Calculated properties

Q: What does r2SCAN meta-GGA give for TiMn₃Pt₁₂ in P4/mmm, No. 123?
A: The average Ti Bader charge is 1.70 e, the average Mn Bader charge is 1.12 e and the average Pt Bader charge is -0.42 e.

Q: What does HSE06 hybrid DFT give for CuMg₂(PO₄)₂ in P1̄, No. 2?
A: The computed band-gap energy is 4.19 eV.

Task: estimate the r2SCAN meta-GGA result for Sr₂Zn₂TiN₄ in P1̄, No. 2.
Answer: computed band-gap energy 2.30 eV

Task: estimate the GW (G₀W₀@r2SCAN) result for wurtzite-stannite Cu₂HgSiSe₄.
Answer: quasiparticle weight at the valence band maximum 0.66 and quasiparticle weight at the conduction band minimum 0.72

Q: What does DFT (PBEsol) give for a single lanthanum impurity atom in Zr₆C₅ in C2/m, No. 12?
A: The ΔH_sol(La on Zr site) is 2.71 eV, the heat of solution of lanthanum on the zirconium sublattice at the solubility limit is 2.71 eV and the La_Zr defect relaxation volume ΔV_rel is 9.8 Å^3.

Q: What does r2SCAN meta-GGA give for Ag₄SnF₁₀ in I4/m, No. 87?
A: The N(EF) including spin-orbit coupling is 0.39 per eV per atom.

Task: estimate the r2SCAN+U result for Ti₂V(PO₄)₃ in R3̄c, No. 167.
Answer: absolute value of the nuclear quadrupole coupling constant of vanadium 1.14 MHz, highest nuclear quadrupole resonance frequency of vanadium 0.244 MHz, electric field gradient Vzz at P 1.04 ×10²¹ V/m² and electric field gradient asymmetry η at the phosphorus nucleus 0.53

Task: estimate the r2SCAN+DMFT at 600 K with a fixed double counting result for Fe₅Co₃ in Im3̄m, No. 229 (double counting: fixed, bands: r2scan, kelvin: 600).
Answer: proportion of states on the magnetic ions at the poorer edge of the DMFT band gap, defined as 0 if the gap is absent or set by a broad band 0.00 % and DMFT average long-lived local moment per Fe atom 2.11 μB

Task: estimate the r2SCAN meta-GGA result for La₂Mg₃Al in R3̄m, No. 166.
Answer: mean Bader atomic volume of lanthanum 29.1 Å^3, mean Bader atomic volume of magnesium 15.4 Å^3 and mean Bader atomic volume of aluminum 41.6 Å^3

In experiments on FeSi (P213), the bulk modulus is 172 GPa (B20, powder, X-ray diffraction in multianvil apparatus).
Q: What does DFT (PBEsol) give for epsilon-FeSi in P2₁3, No. 198?
A: The bulk modulus B0 is 240 GPa.

Task: estimate the DFT (PBEsol) result for Ba2ReH7 in Cm (+0.8% biaxial strain in the (001) plane).
Answer: softest optical mode frequency at q = 0 (negative if unstable) -30.52 cm-1, average high-frequency dielectric constant 4.692 and n∞ (orientational average) 2.166

Q: What does r2SCAN+U give for Fr₂NaCeBr₆ in Fm3̄m, No. 225?
A: The highest nuclear quadrupole resonance frequency of bromine is 22.2 MHz.

Q: What does r2SCAN meta-GGA give for La₃Ge₅ in Fdd2, No. 43 (remark: metallic, and in good metals electrons carry most of the heat)?
A: The bulk modulus divided by modulus of rigidity is 1.71, the longitudinal sound velocity is 4.37 km/s, the transverse sound velocity is 2.50 km/s, the average speed of sound is 2.78 km/s, the θ_Debye is 283 K and the κL,min is 0.61 W/(m·K).

Task: estimate the r2SCAN meta-GGA result for YTaCo₂ in P4/mmm, No. 123.
Answer: free-carrier plasma energy without interband screening 3.31 eV, minimum unscreened plasma energy over polarizations 1.92 eV, lowest plasmon excitation energy 14.88 eV, solar-weighted absorptance of an optically thick sample 49 %, VLT (10 nm film) 21 % and spectral width of the hyperbolic regime 0.00 eV

Task: estimate the r2SCAN+rVV10 result for C7H14O2Cl2 in P1.
Answer: elastic stiffness constant C44 13.6 GPa, elastic stiffness constant C55 5.8 GPa, elastic stiffness constant C66 2.5 GPa, elastic stiffness constant C14 4.1 GPa, elastic stiffness constant C15 0.8 GPa and elastic stiffness constant C16 -1.2 GPa

Task: estimate the HSE06 hybrid DFT result for RbCaVF₆ in Imma, No. 74.
Answer: computed smallest direct band-gap energy Eg,dir 3.63 eV

Q: What does r2SCAN meta-GGA give for SrMgAu₂Zn₂ in P3̄m1, No. 164?
A: The DOS within ~0.2 eV of EF is 0.382 states/eV per atom.

Task: estimate the r2SCAN meta-GGA result for Ta₆NbWC₄N₄ in Fmm2, No. 42 (+1% axial strain in the [010] direction).
Answer: lattice parameter a 5.735 Å, b lattice parameter 6.011 Å, unit-cell edge length c 20.51 Å, theoretical density 13.77 g/cm3, average nearest-neighbor distance 2.220 Å and min. W–1NN distance 2.228 Å

Task: estimate the r2SCAN with HSE06 band edges result for Al_Si in Cu₂MgSiS₄ in I4̄2m, No. 121.
Answer: N_unpaired (q = 0) 1 and N_unpaired (q = -1) 0.00

Q: What does r2SCAN+rVV10 give for a film of Cr(110) on Sn-terminated Zr₂SnC(0001)?
A: The ideal work of separation is 3.12 J/m2, the work of adhesion Wad (at most 2γ_metal) is 3.12 J/m2, the Young–Dupré contact angle is 90 degrees and the interfacial separation is 2.40 Å.

Q: What does HSE06, on the structure from r2SCAN, of the electrons alone, at long wavelengths give for Ca₂VO₃ in P3̄m1, No. 164?
A: The double refraction is 0.036 and the refractive index is 2.019.

Q: What does r2SCAN meta-GGA give for CaNi₄O₈ in R3̄m, No. 166 ((0001) plane strained biaxially by +1.5%)?
A: The maximum site-projected spin moment is 1.692 μB, the strain energy is 5.428 meV atom⁻¹ and the mean in-plane normal stress in the tension-positive convention is 4.832 GPa.

Task: estimate the r2SCAN meta-GGA result for Hf₄InC₂S in P6̄m2, No. 187.
Answer: interband ε2 at 0.5 eV 42, interband ε2 at 0.75 eV 35, interband ε2 at 1 eV 32, interband ε2 at 1.25 eV 28, interband ε2 at 1.5 eV 21 and interband ε2 at 2 eV 16

Task: estimate the r2SCAN meta-GGA result for RhPt12Zn3 in P4/mmm.
Answer: modulus of rigidity 81.7 GPa, modulus of elasticity in tension 220 GPa, Poisson's ratio ν 0.35, theoretical density 18.5 g/cm3, bulk modulus B 243 GPa and universal anisotropic index 0.40

Q: What does r2SCAN shifted to the HSE06 gap give for Cs₃SrCa₂F₉ in P3̄m1, No. 164?
A: The long-wavelength index of refraction is 1.49, the ε∞ is 2.23, the refractive index at 589 nm is 1.50, the double refraction at long wavelengths is 0.000, the Δn at 589 nm is 0.000 and the Abbe number (νd) is 89.

When TlInP2Se6 (P-1) is measured, the volume is 26.06 Å³/atom (175 K, diffraction).
Task: estimate the vdW-DF3-opt2 result for TlInP₂Se₆ in P1̄, No. 2.
Answer: cell volume per atom 26.3 Å³/atom

Experimentally, Sr2Cr3As2O2 (I4/mmm) has an ordered moment of 2.68 μB (for Cr, neutron powder diffraction).
Task: estimate the DFT-LDA result for Sr₂Cr₃As₂O₂ in I4̄m2, No. 119.
Answer: DOS within ~0.2 eV of EF 0.544 states/eV per atom, spin polarization P close to the Fermi level 40.12 % and maximum site-projected spin moment 3.077 μB

Task: estimate the HSE06 + spin-orbit coupling result for conduction electrons in BaBi₂O₆ in P3̄1m, No. 162.
Answer: thermopower S with 1e+18 carriers/cm³ at 300 K -395 uV/K, thermopower S with 1e+19 carriers/cm³ at 300 K -205 uV/K and thermopower S with 1e+20 carriers/cm³ at 300 K -66 uV/K

Task: estimate the r2SCAN meta-GGA result for Na₃Cr₃TaSe₈ in R3̄m, No. 166.
Answer: absolute value of the nuclear quadrupole coupling constant of chromium 7.92 MHz and highest nuclear quadrupole resonance frequency of chromium 3.97 MHz

Task: estimate the r2SCAN meta-GGA result for CaPd₂Sb₂ in I4/mmm, No. 139.
Answer: resistivity × MFP, worst axis 18.7 ×10⁻¹⁶ Ω m²

Q: What does r2SCAN+U give for CaMn(SeO₄)₂ in I4̄m2, No. 119?
A: The root mean square atomic displacement (Ca, ∥ c, 298 K) is 0.072 Å, the r.m.s. amplitude of thermal vibration of Ca transverse to the c-axis at T = 298 K is 0.094 Å, the root mean square atomic displacement (Mn, ∥ c, 298 K) is 0.087 Å, the r.m.s. amplitude of thermal vibration of Mn transverse to the c-axis at T = 298 K is 0.121 Å, the root mean square atomic displacement (Se, ∥ c, 298 K) is 0.067 Å and the r.m.s. amplitude of thermal vibration of Se transverse to the c-axis at T = 298 K is 0.089 Å.

Q: What does r2SCAN meta-GGA give for Sr₂AuIn₂ in C2/m, No. 12?
A: The spectral width of the hyperbolic regime is 0.00 eV and the average interband dielectric loss factor ε″ over the 800–2500 nm band is 29.